Task: estimate the r2SCAN result for GdScO3 in R-3 (at 600 K).
Answer: lattice thermal conductivity (a) 3.5 W/(m K), lattice thermal conductivity (b) 3.5 W/(m K) and lattice thermal conductivity (c) 3.3 W/(m K)

Task: estimate the r2SCAN shifted to the HSE06 gap result for α-AgSO4 in C2/c.
Answer: calculated onset above band gap 0.07 eV, onset of direct absorption at 10 per μm 2.02 eV and efficiency of an ideal solar cell 0.5 μm thick by direct absorption 22.5 %

Task: estimate the r2SCAN with spin–orbit coupling result for Ge2SeS in P2_1/m (remark: The undoped crystal's own electrons and holes change the coefficient by 10 μV/K or more up to 10¹⁸ per cm³ at 900 K, and the second set's often at heavier doping and lower temperature too. Those values hang on the gap, and on giving electrons and holes the same relaxation time. r2SCAN usually makes a gap too narrow. HSE06 gives these bands a gap of 1.52 eV).
Answer: undoped conductivity over relaxation time (best conducting, 600 K) 0.00016 ×10¹⁸ per Ω m s, undoped conductivity over relaxation time (best conducting, 900 K) 0.015 ×10¹⁸ per Ω m s, undoped conductivity over relaxation time (second, 600 K) 7.4e-05 ×10¹⁸ per Ω m s, undoped conductivity over relaxation time (second, 900 K) 0.0077 ×10¹⁸ per Ω m s, undoped conductivity over relaxation time (third, 600 K) 5.9e-05 ×10¹⁸ per Ω m s and undoped conductivity over relaxation time (third, 900 K) 0.0067 ×10¹⁸ per Ω m s

Task: estimate the r2SCAN result for Sc3MgRu2 in P4/mmm.
Answer: wavelength (dip in reflectance) 420 nm and reflectance (dip in reflectance) 41 %

Task: estimate the r2SCAN+U result for NiNb2O6 in P1.
Answer: elastic constant (C11) 258 GPa, elastic constant (C12) 128 GPa, elastic constant (C13) 120 GPa, elastic constant (C22) 265 GPa, elastic constant (C23) 115 GPa and elastic constant (C33) 285 GPa

Q: What does rVV10 give for TiSSe in R-3m?
A: The volume is 21.4 Å³/atom.

Task: estimate the r2SCAN result for Zr2Ir3Si5 in Ibam.
Answer: absorption of a small sphere in water (400 to 700 nm) 9.9 μm²/μm³ and absorption of a small sphere in water (700 to 1350 nm) 4.3 μm²/μm³

Q: What does the study of adsorption in BEEF-vdW (on RPBE's structures) give for a (01-18)-oriented surface of Hf3TiN4 in R-3m?
A: The spread of the adsorption energy of H over BEEF-vdW's ensemble is 0.18 eV, the spread of the adsorption energy of N over BEEF-vdW's ensemble is 0.43 eV and the spread of the adsorption energy of H less that of N over BEEF-vdW's ensemble is 0.27 eV.

Q: What does r2SCAN give for Ba2La4CuPtO10 in Cmmm (at 300 K)?
A: The median free path (heat carriers) is 10 nm, the median speed (heat carriers) is 2.3 km/s and the median lifetime (heat carriers) is 5.0 ps.

Q: What does r2SCAN give for Zr5Sn3Si in P6_3/mcm?
A: The rms displacement along one axis at 0 K (Zr) is 0.037 Å, the rms displacement along one axis at 0 K (Sn) is 0.035 Å and the rms displacement along one axis at 0 K (Si) is 0.049 Å.

Q: What does r2SCAN give for a (0001)-oriented surface of Zr2N2Te in P6_3/mmc?
A: The work function is 5.20 eV.

Task: estimate the HISS result for Sc3LiAl2 in P4/mmm.
Answer: lowest optical phonon at the zone centre (negative if imaginary) 120.3 cm⁻¹

Q: What does r2SCAN with HSE06's shift give for a-Te0.55Si0.45 (remark: a learned potential made the glass)?
A: The refractive index at 1550 nm is 3.076.

Q: What does r2SCAN+U+rVV10 give for Co2PuBr8 in C2/m?
A: The electron density of states mass is 15 m_e, the effective density of conduction states at 300 K is 1.4e+21 per cm³, the distance to the next conduction band of its spin is 0.16 eV, the hole mass is 2.3 m_e, the hole density of states mass is 3.8 m_e and the effective density of valence states at 300 K is 1.9e+20 per cm³.

Task: estimate the HSE06 result for Cr3N in P6322.
Answer: volume 9.7 Å³/atom

Task: estimate the r2SCAN result for VSiP in C2/m.
Answer: bulk modulus 180 GPa

Q: What does r2SCAN give for Hf5Si3 in P6_3/mcm?
A: The volume is 18.3 Å³/atom.

Q: What does r2SCAN give for Zr6P2S in C2/m?
A: The nearest neighbours (Zr–S) is 2.49 Å and the nearest neighbours (Zr–P) is 2.68 Å.

Q: What does PBEsol give for Hf3Al2B4 in R32?
A: The lowest optical phonon at the zone centre (negative if imaginary) is 114.2 cm⁻¹.

Q: What does DD-RSH-CAM give for an arsenic-for-germanium substitution in cristobalite-like GeSe2 in I-42d?
A: The zero phonon line (hole capture at charge 0) is 1.55 eV, the relaxation energy (hole capture at charge 0) is 0.69 eV, the mean phonon energy (hole capture at charge 0) is 19 meV, the lower bound on the Huang Rhys factor (hole capture at charge 0) is 36.6, the classical barrier to nonradiative capture (hole capture at charge 0) is 0.27 eV and the emission peak if radiative (hole capture at charge 0) is 0.86 eV.

Q: What does r2SCAN+rVV10 give for Fddd TiGe2(111) on R-3m NaInS2(10-14) (remark: this method failed a lab check: work of separation)?
A: The work of separation is 0.40 J/m².

Q: What does MACE-MPA-0 (machine-learned potential) give for BiO2 in C2/c?
A: The volume is 16.0 Å³/atom.
As measured, it has a volume of 13.98 Å³/atom (diffraction).

Q: What does r2SCAN+rVV10 give for Na2CdTeS in P3m1?
A: The mean phonon frequency (Na) is 156 cm-1, the mean phonon frequency (Cd) is 95 cm-1, the mean phonon frequency (Te) is 94 cm-1 and the mean phonon frequency (S) is 202 cm-1.

Task: estimate the r2SCAN+rVV10 result for Ag2MnV3Se2S6 in R3m.
Answer: largest atomic moment 3.59 μB, magnetisation 0.35 T, size of the spin polarisation at Fermi level 90 % and lead of parallel spins over the best other order 42 meV per magnetic atom